- cubic niobium iron antimonide (Nb4Fe5Sb4) in P-43m, (110) face: r²SCAN surface energy σ 1.59 J/m^2
- Y2Sc3S4 in P-3m1: r²SCAN width of the hyperbolic region 0.00 eV, absorptive part ε_2 of the interband dielectric function averaged from 800 to 2500 nm 31
- Ba2AgZnSn2 in P-6m2: r²SCAN 5s-projected electron count per Sn site in the occupied bands 1.7, barycentre of the filled part of the Sn 5s band referenced to the Fermi energy -6.82 eV, 5p-projected electron count per Sn site in the occupied bands 4.0, barycentre of the filled part of the Sn 5p band referenced to the Fermi energy -1.29 eV
- monoclinic Ba2 S2 Se2 Sn1 in P2_1/m, p-type carriers: HSE06+SOC max. power factor/τ (T = 300 K) 5.0 ×10¹⁰ W/(m K² s), max. power factor/τ (T = 600 K) 12 ×10¹⁰ W/(m K² s), max. power factor/τ (T = 900 K) 17 ×10¹⁰ W/(m K² s)
- Cu2SnS3 in Cc: r²SCAN cell volume per atom 20.0 A^3/atom [measured: volume = 20.06 Å³/atom (293 K, diffraction)]
- orthorhombic F1 Nb2 O7 Sb1 in Cmmm: r²SCAN nearest-neighbour Sb–O distance 1.91 Å, nearest-neighbour Nb–O distance 1.92 Å, nearest-neighbour Nb–F distance 2.10 Å
- half-Heusler ThNiSn, p-type carriers: r2SCAN+SOC (remark: The undoped crystal's own electrons and holes change the coefficient by 10 μV/K or more up to 10¹⁹ per cm³ at 300 K, up to 10²⁰ at 600 K and up to 10²⁰ at 900 K, and the second set's often at heavier doping and lower temperature too. Those values, of which some even have their sign reversed, hang on the gap, and on giving electrons and holes the same relaxation time. HSE06 gives these bands a gap of 0.20 eV) S (600 K, doping 1e+18 cm⁻³) -16 μV/K, S (600 K, doping 1e+19 cm⁻³) 32 μV/K, S (600 K, doping 1e+20 cm⁻³) 191 μV/K, S (600 K, doping 1e+21 cm⁻³) 93 μV/K
- orthorhombic Mn-Fe-Al compound Mn4Fe3Al in Immm: r²SCAN cell volume per atom 12.7 A^3/atom
- Ba3Pd2Bi7 in Cmmm: r2SCAN+rVV10 Pd-site V_zz 2.23 ×10²¹ V/m², (V_xx − V_yy)/V_zz at the Pd site 0.80, modulus of the palladium nuclear quadrupole coupling e²Qq/h 35.5 MHz, highest zero-field quadrupole resonance frequency of the Pd nuclei 9.70 MHz
- monoclinic ordered PdGeTe0.5Se0.5 in P2_1: PET-OMat-S (machine-learned potential) enthalpy of formation -0.34 eV atom⁻¹
- orthorhombic tungsten ruthenium silicide (WRuSi) in Pnma: r²SCAN net spin moment 0.00 Bohr magnetons per atom
- Pb(111) on TiO2(101) (anatase structure): r2SCAN+rVV10 (remark: this method failed a lab check: a work of adhesion's change between two substrates) ideal work of separation (W_sep) 0.440 J/m^2, interfacial work of adhesion (bounded above by 2γ of the metal) 0.441 J/m^2, contact angle 93.0 degrees
- rhombohedral strontium lanthanum tantalum oxide (Sr2LaTaO6) in R-3, in the unit cell of Ba2LaTaO6: HSE06+BSE (remark: doubtful) lowest direct exciton binding energy 0.895 eV, photon energy of the first optically allowed exciton resonance 4.777 eV, refractive index at 589 nm including excitonic effects 2.133
- hexagonal titanium nickel silicide (TiNiSi) in P6_3mc: HSE calculated E_gap 0.00 eV
- Fe3Al4 in C2/m: r²SCAN cell volume per atom 13.5 A^3/atom
- orthorhombic titanium tantalum nickel silicide (TiTaNi2Si2) in Amm2: HISS+SOC calculated E_gap 0.00 eV